[a hybrid's calculation of manganese's light (HSE06 ΔSCF on r2SCAN+U's structure, scaled to measurement)] AlMg2Y3Si2O12 in I4_1/acd: Eem(Mn²⁺) = 1.69 eV
[a hybrid's calculation of manganese's light (HSE06 ΔSCF on r2SCAN+U's structure, scaled to measurement)] HgMg3B6O13 in R3m: Eem(Mn²⁺) = 2.33 eV
[a hybrid's calculation of manganese's light (HSE06 ΔSCF on r2SCAN+U's structure, scaled to measurement)] CaF2 in Fm-3m: Eem(Mn²⁺) = 2.452 eV